## rhombohedral Al6C3N2 in R-3m
r2SCAN results
vibrational entropy (50 K): 2 J/(mol K)
vibrational entropy (100 K): 15 J/(mol K)
vibrational entropy (200 K): 70 J/(mol K)
vibrational entropy (298 K): 130 J/(mol K)
vibrational entropy (600 K): 279 J/(mol K)
vibrational entropy (1000 K): 409 J/(mol K)

## monoclinic BaNb2O6 in C2/m
r2SCAN results
vibrational entropy (50 K): 20.7 J/(mol K)
vibrational entropy (100 K): 60.3 J/(mol K)
vibrational entropy (200 K): 136.8 J/(mol K)
vibrational entropy (298 K): 199.8 J/(mol K)
vibrational entropy (600 K): 333.9 J/(mol K)
vibrational entropy (1000 K): 442.8 J/(mol K)

## rock salt YSb
r2SCAN+rVV10 results
vibrational entropy (50 K): 9.4 J/(mol K)
vibrational entropy (100 K): 29.6 J/(mol K)
vibrational entropy (200 K): 59.4 J/(mol K)
vibrational entropy (298 K): 78.2 J/(mol K)
vibrational entropy (600 K): 112.6 J/(mol K)
vibrational entropy (1000 K): 137.8 J/(mol K)

## orthorhombic RbTbZnTe3 in Cmcm
r2SCAN+rVV10 results
vibrational entropy (50 K): 55.2 J/(mol K)
vibrational entropy (100 K): 129.0 J/(mol K)
vibrational entropy (200 K): 222.6 J/(mol K)
vibrational entropy (298 K): 280.8 J/(mol K)
vibrational entropy (600 K): 384.0 J/(mol K)
vibrational entropy (1000 K): 460.2 J/(mol K)

## orthorhombic Ag2S in Cmcm
r2SCAN results
vibrational entropy (50 K): 40.2 J/(mol K)
vibrational entropy (100 K): 73.2 J/(mol K)
vibrational entropy (200 K): 116.4 J/(mol K)
vibrational entropy (298 K): 144.3 J/(mol K)
vibrational entropy (600 K): 195.3 J/(mol K)
vibrational entropy (1000 K): 233.1 J/(mol K)
expt.: Ag2S (P21/c): standard entropy = 142.9 J/(mol K) (298.15 K, evaluated table of thermochemical data)

## monoclinic CaTaF7 in P2_1/m
r2SCAN results
vibrational entropy (50 K): 19.8 J/(mol K)
vibrational entropy (100 K): 61.2 J/(mol K)
vibrational entropy (200 K): 144.0 J/(mol K)
vibrational entropy (298 K): 211.5 J/(mol K)
vibrational entropy (600 K): 351.9 J/(mol K)
vibrational entropy (1000 K): 462.6 J/(mol K)

## CuS2O7 in P-1
r2SCAN results
vibrational entropy (50 K): 18 J/(mol K)
vibrational entropy (100 K): 53 J/(mol K)
vibrational entropy (200 K): 120 J/(mol K)
vibrational entropy (298 K): 177 J/(mol K)
vibrational entropy (600 K): 307 J/(mol K)
vibrational entropy (1000 K): 422 J/(mol K)

## rhombohedral Sr2Pt3O8 in R-3m
r2SCAN results
vibrational entropy (50 K): 20 J/(mol K)
vibrational entropy (100 K): 68 J/(mol K)
vibrational entropy (200 K): 165 J/(mol K)
vibrational entropy (298 K): 252 J/(mol K)
vibrational entropy (600 K): 446 J/(mol K)
vibrational entropy (1000 K): 603 J/(mol K)

## tetragonal RhSn2 in I4/mcm
r2SCAN results
vibrational entropy (50 K): 15.9 J/(mol K)
vibrational entropy (100 K): 47.7 J/(mol K)
vibrational entropy (200 K): 93.0 J/(mol K)
vibrational entropy (298 K): 121.5 J/(mol K)
vibrational entropy (600 K): 172.8 J/(mol K)
vibrational entropy (1000 K): 210.9 J/(mol K)

## LiGdSe2 in R-3m
r2SCAN results
vibrational entropy (50 K): 18.4 J/(mol K)
vibrational entropy (100 K): 56.8 J/(mol K)
vibrational entropy (200 K): 114.8 J/(mol K)
vibrational entropy (298 K): 152.4 J/(mol K)
vibrational entropy (600 K): 220.8 J/(mol K)
vibrational entropy (1000 K): 271.2 J/(mol K)

## orthorhombic K2LiInAs2 in Cmce
r2SCAN+rVV10 results
vibrational entropy (50 K): 27.0 J/(mol K)
vibrational entropy (100 K): 81.6 J/(mol K)
vibrational entropy (200 K): 165.0 J/(mol K)
vibrational entropy (298 K): 220.2 J/(mol K)
vibrational entropy (600 K): 322.2 J/(mol K)
vibrational entropy (1000 K): 397.8 J/(mol K)

## orthorhombic Sr3TaP3O in Pnma
r2SCAN+rVV10 results
vibrational entropy (50 K): 27.2 J/(mol K)
vibrational entropy (100 K): 85.6 J/(mol K)
vibrational entropy (200 K): 181.6 J/(mol K)
vibrational entropy (298 K): 249.6 J/(mol K)
vibrational entropy (600 K): 380.8 J/(mol K)
vibrational entropy (1000 K): 480.8 J/(mol K)

## cubic Na4Al3Ge3O12Cl in P-43n
r2SCAN results
vibrational entropy (50 K): 34 J/(mol K)
vibrational entropy (100 K): 126 J/(mol K)
vibrational entropy (200 K): 310 J/(mol K)
vibrational entropy (298 K): 460 J/(mol K)
vibrational entropy (600 K): 794 J/(mol K)
vibrational entropy (1000 K): 1067 J/(mol K)

## MnFe6Ge6 in P6/mmm
r2SCAN results
vibrational entropy (50 K): 30 J/(mol K)
vibrational entropy (100 K): 118 J/(mol K)
vibrational entropy (200 K): 283 J/(mol K)
vibrational entropy (298 K): 399 J/(mol K)
vibrational entropy (600 K): 618 J/(mol K)
vibrational entropy (1000 K): 781 J/(mol K)

## rhombohedral As2Te2Se in R-3m
r2SCAN+rVV10 results
vibrational entropy (50 K): 40.0 J/(mol K)
vibrational entropy (100 K): 98.0 J/(mol K)
vibrational entropy (200 K): 175.0 J/(mol K)
vibrational entropy (298 K): 223.0 J/(mol K)
vibrational entropy (600 K): 309.0 J/(mol K)
vibrational entropy (1000 K): 372.5 J/(mol K)

## orthorhombic La2CuTiS5 in Cmc2_1
r2SCAN results
vibrational entropy (50 K): 25.2 J/(mol K)
vibrational entropy (100 K): 84.6 J/(mol K)
vibrational entropy (200 K): 195.3 J/(mol K)
vibrational entropy (298 K): 274.5 J/(mol K)
vibrational entropy (600 K): 424.8 J/(mol K)
vibrational entropy (1000 K): 538.2 J/(mol K)